{"compound": "NTi3Zr", "space_group": "Pm-3m", "method": "r²SCAN", "cell volume per atom [Å³/atom]": 15.2}
{"compound": "BiInO4", "space_group": "Cmmm", "system": "(001) biaxial strain, ε = +1.5%", "method": "HSE06", "cell volume per atom [Å³/atom]": 13.4}
{"compound": "Ga2AlAs3", "space_group": "Cmc21", "system": "-1.5% uniaxial strain along [100]", "method": "GFN1-xTB (tight binding)", "cell volume per atom [Å³/atom]": 23.0}
{"compound": "Ba4SeTe3", "space_group": "Pmmm", "system": "4.5 GPa", "method": "GGA-PBEsol", "cell volume per atom [Å³/atom]": 36.1}
{"compound": "BaP4Pr5", "space_group": "P-3m1", "system": "nonmagnetic calculation", "method": "r²SCAN+rVV10", "cell volume per atom [Å³/atom]": 31.6}
{"compound": "rock-salt TeZn", "space_group": "Fm-3m", "method": "PET-OMat-S (machine-learned potential)", "cell volume per atom [Å³/atom]": 24.2, "experimental value": "TeZn (F-43m): volume 28.22 Å³/atom (diffraction)"}
{"compound": "Cs2F6LiTl", "space_group": "Fm-3m", "method": "r²SCAN", "cell volume per atom [Å³/atom]": 16.8}
{"compound": "CGe3", "space_group": "C2/m", "method": "PET-OMAD-S (machine-learned potential)", "cell volume per atom [Å³/atom]": 16.8}
{"compound": "RbPHS3", "space_group": "C2/m", "method": "r²SCAN", "cell volume per atom [Å³/atom]": 23.8}
{"compound": "AgO2Y", "space_group": "I4_1/amd", "method": "r²SCAN", "cell volume per atom [Å³/atom]": 16.1}
{"compound": "Ir2NiRh9", "space_group": "P4/mmm", "method": "r²SCAN", "cell volume per atom [Å³/atom]": 13.6}
{"compound": "Ca2Pt7AlAs3", "space_group": "I-4m2", "method": "r²SCAN", "cell volume per atom [Å³/atom]": 17.9}